Benchmark for La2NiMnO6 (P21/c)

Net moment: calculated: B3LYP 0.5 μB/atom; DFT (PBE) 0.5 μB/atom; hybrid DFT (HSE06) 0.5 μB/atom; PBE+U 0.5 μB/atom; BEEF-vdW 0.5 μB/atom; r2SCAN+U 0.5 μB/atom; r2SCAN+rVV10 0.5 μB/atom; DFT (r2SCAN) 0.5 μB/atom; DFT (PBEsol) 0.5 μB/atom; HSEsol 0.5 μB/atom; PBEsol+U 0.5 μB/atom | expt.: 0.425 μB (saturation moment per atom, B-site ordered monoclinic double perovskite, ceramic, 10 K, SQUID-VSM magnetometry); 0.42 μB (saturation moment per atom, polycrystal, magnetization at 5 K); 0.439 μB (saturation moment per atom, polycrystal, 5 K, magnetization up to 5 T)
Curie temperature: calculated: r2SCAN+U fit to orders, Monte Carlo 271 K | expt.: 288 K (roughly, by SQUID magnetometry, on a single crystal)
Band gap: calculated: r2SCANh 2.47 eV; r2SCAN+U 1.79 eV; r2SCAN+rVV10 1.61 eV; HSEsol 2.87 eV; PBEsol+U 1.74 eV; DFT (r2SCAN) 1.63 eV; hybrid DFT (HSE06) 2.92 eV; DFT (PBEsol) 0.46 eV; BEEF-vdW 0.76 eV; PBEsol+DMFT 2.60 eV; B3LYP 3.20 eV; DFT (PBE) 0.72 eV | expt.: 1.42 eV (optical gap, assuming direct allowed transitions, at an unstated temperature, from a Tauc plot of absorption, on a polycrystal)